Gd2PdSi3 [P6/mmm]; DFT-r2SCAN; atomic volume: 19.8 Å³/atom
Mn3FeRh2As3 [Amm2]; DFT-r2SCAN; atomic volume: 14.8 Å³/atom
scandium polonide (ScPo) [P6_3/mmc]; DFT-PBEsol; atomic volume: 26.9 Å³/atom; vs measured: volume = 26.50 Å³/atom (diffraction)
LiAg [Fd-3m]; PET-OMAD-S (machine-learned potential); atomic volume: 16.0 Å³/atom; vs measured: LiAg (Pm-3m): volume = 15.90 Å³/atom (diffraction)
La8Pt2Se2TeS3 [C2/m], -1.5% biaxial strain in the (100) plane; HISS; atomic volume: 27.3 Å³/atom
rubidium iron molybdate (RbFeMo2O8) [P-3m1]; HSEsol; atomic volume: 17.2 Å³/atom
AuCu I; DFT-PBEsol; atomic volume: 14.2 Å³/atom; vs measured: volume = 14.39 Å³/atom (diffraction)
Ag2MgF4 [I4/mmm]; DFT-r2SCAN; atomic volume: 13.2 Å³/atom
InGaB2N4 [I-42m], -0.8% uniaxial strain along [001]; DFT-r2SCAN; atomic volume: 9.2 Å³/atom
Ni4In3Ga2 [C2/m]; DFT-r2SCAN; atomic volume: 15.7 Å³/atom
zirconium(IV) sulfide (ZrS2) [Pca2_1]; HISS+SOC; atomic volume: 19.9 Å³/atom
Na4SnO3 [Cc]; DFT-r2SCAN; atomic volume: 16.5 Å³/atom
Ga2TaNb2S6 [R32]; r²SCAN+rVV10; atomic volume: 20.6 Å³/atom
NaCa3Gd4Ti3Ta4NbO28 [P1]; DFT-r2SCAN; atomic volume: 12.8 Å³/atom
ZrSeTe [P21/m], at 8 GPa; r²SCAN+D3(BJ); atomic volume: 24.0 Å³/atom
Pb3SnO6 [R-3], +1% uniaxial strain along [11-20]; DFT (LDA); atomic volume: 13.9 Å³/atom
indium monosulfide (InS) [I4/mmm]; DFT-r2SCAN; atomic volume: 22.3 Å³/atom; vs measured: InS (Pnnm): volume = 23.29 Å³/atom (diffraction)
SnGe7Si4 [P1], +0.8% biaxial strain in the (001) plane; MACE-MPA-0 (machine-learned potential); atomic volume: 23.4 Å³/atom
La2Mg12Pt7 [P-6]; DFT-r2SCAN; atomic volume: 19.8 Å³/atom
titanium diphosphide (TiP2) [I4/mcm]; DFT-r2SCAN; atomic volume: 15.1 Å³/atom
Re2O2BrCl3 [C2]; r²SCAN+rVV10; atomic volume: 19.3 Å³/atom
ZnIn3SbTe4 [P1]; DFT-PBEsol; atomic volume: 33.3 Å³/atom
InAl3P4 [I-42m]; PET-OMat-S+D3(BJ) (machine-learned potential); atomic volume: 21.4 Å³/atom
MnCoTiSi2 [I-4m2]; MACE-MPA-0 (machine-learned potential); atomic volume: 13.4 Å³/atom